First-principles data

formula; space group; case; method; remark; result; measured
gold silicide AuSi; P63/mmc, hexagonal; -; r2SCAN; -; "elastic constant C13 80.05 GPa; elastic constant C33 231.7 GPa; elastic constant C44 9.24 GPa; Hill-averaged Poisson ratio 0.419; polycrystalline P-wave velocity 3.727 km s⁻¹; transverse wave speed c_T in a polycrystalline solid 1.393 km s⁻¹"; -
Sr2Sc2Sb2S; I4/mmm, tetragonal; -; r2SCAN; -; mean Sc spin magnetic moment including the spin polarization it induces 0.61 μ_B; -
K-Sn compound KSn; I41/acd, tetragonal; -; r2SCAN; -; "modulus of rigidity 9 GPa; elastic modulus 23 GPa"; -
ordered In0.5Al0.5P; P-4m2, tetragonal; -1.5% biaxial strain in the (100) plane; PBEsol; doubtful; "mean high-frequency relative permittivity 9.475; directionally averaged long-wavelength refractive index 3.078"; In0.5Al0.5P (alloy, F-43m): refractive index = 2.9251 (film, at 1735.21 nm, spectroscopic ellipsometry at 1.735 µm)
Y-Co-Ag compound Y3CoAg2; Cmmm, orthorhombic; -; r2SCAN; -; cell volume per atom 22 Å³/atom; -
D022 tantalum trialuminide; -; -; r2SCAN+D3; -; E_f -0.4 eV/atom; formation enthalpy = -26.1 kcal/mol (298 K)
PbSi4C5; R3m, rhombohedral; -; HSE06; -; calculated smallest valence-to-conduction band gap at the same k-point 1.992 eV; -
calcium silver rhodium hydride CaAgRhH6; F-43m, cubic; +1.5% uniaxial strain along [001]; PBEsol; -; "wavenumber of the lowest-lying optical phonon at the Brillouin zone centre (negative if imaginary) -147.8 cm-1; mean high-frequency relative permittivity 5.932; directionally averaged long-wavelength refractive index 2.436; extraordinary minus ordinary refractive index 0.009"; -
lithium calcium silver phosphide Li2CaAg2P2; R-3m, rhombohedral; (11-20)-oriented surface, 10.6 Å film; HSE06; -; calculated smallest valence-to-conduction band gap at the same k-point 0.680 eV; -
yttrium germanide Y2Ge3; P4/mbm, tetragonal; -; r2SCAN; -; resistivity × MFP, worst axis 28.3 ×10⁻¹⁶ Ω m²; -
molybdenum diboride (MoB2); I41/amd, tetragonal; -; r2SCAN; -; "phonon contribution to the basal-plane electrical resistivity at room temperature 27.02 uOhm cm; phonon-induced electrical resistivity in the c direction at room temperature 55.96 uOhm cm; electron-phonon coupling constant λ 1.550; mean free path of electrons at room temperature 2.134 nm"; "MoB2 (hexagonal, P6/mmm): resistivity = 45 μΩ cm; MoB2 (phase not stated): resistivity = 45 μΩ cm (293 K)"
thallium magnesium cadmium bromide Tl2MgCdBr6; R-3, rhombohedral; -; r2SCAN+rVV10; -; cell volume per atom 30 Å³/atom; -
bismuth triiodide (BiI3); P-31m, trigonal; Bi-site Cr, in equilibrium with the phases into which the crystal would decompose; r2SCAN+rVV10 with HSE06 band edges; -; "formation energy (charge +2, Fermi level at VBM) 0.32 eV; formation energy (charge +1, Fermi level at VBM) 0.32 eV; formation energy (charge 0, Fermi level at VBM) 0.27 eV; formation energy (charge -1, Fermi level at VBM) 2.21 eV"; -
2H-molybdenum disulfide; P63/mmc, hexagonal; Mo-site La, in the growth that favours it most; r2SCAN+rVV10 with HSE06 band edges; further charges may be stable; "formation energy (charge 0, Fermi level at VBM) 5.93 eV; formation energy (charge -1, Fermi level at VBM) 6.33 eV; formation energy (charge -2, Fermi level at VBM) 7.03 eV"; -
HfAsSe; Immm, orthorhombic; -; HSE06; -; cell volume per atom 20 Å³/atom; -
rhombohedral aluminum carbide; R-3m, rhombohedral; native Al interstitial; r2SCAN with HSE06 band edges; further charges may be stable; luminescence band width at room temperature for capture of an electron by the defect with charge +3 0.40 eV; -